Calculated properties

* In4TeS (space group C2/m): PBEsol+D3(BJ) (remark: doubtful: it includes the strain energy of another functional's geometry) formation energy -0.2 eV per atom
* MgHg5Se4Te2 (space group #156): PBEsol lowest q = 0 optical phonon frequency ν_opt (minus sign if imaginary) 14.66 1/cm
* Cs3Hg2NiF9 (space group #164): HSE06 theoretical minimum vertical gap between the valence and conduction bands 3.42 eV, theoretical SOC-corrected band gap 3.00 eV
* SrMg2CoGa (space group #123): r²SCAN ρλ along the worst axis 66.4 ×10⁻¹⁶ Ω m²
* NiMn2I6 (space group #12): r2SCAN+U+rVV10 hole effective mass along b 0.81 mₑ, valence-band hole effective mass at an angle of 6° to the reciprocal axis a* 1.5 mₑ, hole effective mass at 6° from the c axis 1.9 mₑ
* hexagonal La2O2S (space group P-3m1): LDA theoretical direct gap Eg,dir 3.234 eV
* SrCu2SiS4 (space group #121): r²SCAN convex hull distance ΔE_hull 31 meV per atom, energy of cohesion 4.29 eV per atom, mass density 3.90 g/cc; vs measured: SrCu2SiS4 (trigonal): density = 3.825 g/cm³ (from X-ray cell)
* ZnCr2O4 (space group Fd-3m): revTPSS spin magnetic moment of Cr 2.34 μB
* ZrTiSe3 (space group C2/m): HSE06 theoretical band-gap energy 0.0 eV
* ScPtCuAu (space group #119): r²SCAN lightness (L*) 80, CIELAB red-green coordinate a* -3, yellowness (b*) 4, C* value in CIELAB color space 5
* MgO(100) with a BP(100) overlayer: r2SCAN+rVV10 d_min (film–substrate) 1.40 angstrom
* Ag2CrF7 (space group C2/c): r2SCAN+U Curie temperature TC 41 K, T_MFA 75 K, Weiss temperature -40 K, magnon bandwidth W 83 meV, spin-wave stiffness 121 meV Å², Aex 0.39 pJ/m
* CoP2O6 (space group #162), in the unit cell of CoAs2O6: r²SCAN maximum atom-resolved spin moment 2.736 μB
* CsKPbSe2 (space group #12): r2SCAN+rVV10 theoretical band-gap energy 1.6 eV
* Ag (space group #225), (110) slab, top layer Ag, then Ag: r²SCAN work function φ 4.0 eV; vs measured: work function = 4.52 eV (single crystal, (110) face, photoelectric)
* NbPdAu (space group #107): r²SCAN Nb 4d partial density of states at the Fermi level per eV per Nb atom 1.29, Pd 4d partial density of states at the Fermi level per eV per Pd atom 0.29, Au 5d partial density of states at the Fermi level per eV per Au atom 0.15
* ScRuGe (space group #189): r²SCAN ρλ along the worst axis 508 ×10⁻¹⁶ Ω m²
* Y2ZrSb3 (space group #139): r2SCAN+rVV10 reflectance at 450 nm 43 %, reflectance at 550 nm 41 %, reflectance at 633 nm 39 %, reflectance at 650 nm 39 %
* Rb4ThO4 (space group C2/m): r2SCAN shifted to the HSE06 gap n∞ 1.79, high-frequency dielectric constant 3.19, index of refraction at 589 nm 1.85, static electronic birefringence 0.031, birefringence value (Δn) at λ = 589 nm 0.040, direct absorption onset at α = 1 μm⁻¹ 2.70 eV
* Ca4GeP4 (space group P42/nmc), P vacancy: r2SCAN with HSE06 band edges (remark: further charges may be stable) unpaired-spin count for q = +2 1, unpaired-spin count for q = +1 0.00
* Ti2Co2Ag (space group #127): r²SCAN ε1 at 633 nm 6.6, optical dielectric constant (imaginary part, 633 nm) 23
* Sc2Hf2Pd9Pt3 (space group #139): PBEsol V/N 15 Å³/atom
* La2PdCuSi4 (space group #38), in the unit cell of La2NiCuSi4: revTPSS electronic DOS in a window of about ±0.2 eV centered on the Fermi energy 0.286 states/eV per atom
* La6SnP2Se3 (space group #12), Sn-119 Mossbauer data: r2SCAN+rVV10 Sn isomer shift δ (vs. CaSnO3 or SnO2) 2.04 mm/s, Mössbauer quadrupole splitting of tin 0.11 mm/s, EFG tensor eigenvalue Vzz for Sn -1.32 ×10²¹ V/m², Sn-site field-gradient asymmetry parameter 0.42
* Li2SrCaAs2 (space group P-3m1): HSE06 theoretical direct gap Eg,dir 2.019 eV
* MoF5 (space group #12): rVV10 V/N 14 Å³/atom; vs measured: volume = 14.65 Å³/atom (diffraction)
* InGa2N3 (space group #36), N interstitial (N_i), at the chemical potentials of the host's decomposition phases: r2SCAN with HSE06 band edges (remark: further charges may be stable) defect formation energy ΔHD,q (q = +2, EF = EV) 2.02 eV, defect formation energy ΔHD,q (q = +1, EF = EV) 2.45 eV, defect formation energy ΔHD,q (q = 0, EF = EV) 4.17 eV, defect formation energy ΔHD,q (q = -1, EF = EV) 6.70 eV
* Ca4Al2Si2O11 (space group #5): r²SCAN stiffness coefficient c46 -21.5 GPa
* MgTl2SnTe4 (space group #121), neutral Sn vacancy (V_Sn), supercell of 32 atoms: r²SCAN theoretical maximum bandgap in the neighbourhood of the Fermi energy 0.483 eV, theoretical energy gap between occupied and unoccupied states 0.483 eV
* SrLa2S2F4 (space group #139), under biaxial strain of +1% in the (001) plane: PBEsol lowest q = 0 optical phonon frequency ν_opt (minus sign if imaginary) 71.27 1/cm
* Ga2AsP (space group Pmc21), 1 + 1 superlattice: r2SCAN-L theoretical band-gap energy 1.3 eV; vs measured: Ga2AsP (alloy, F-43m): band gap = 2.0 eV (300 K)
* MoCr2Si6 (space group C222): r²SCAN specific isochoric heat capacity cv at T = 298 K 0.500 J g⁻¹ K⁻¹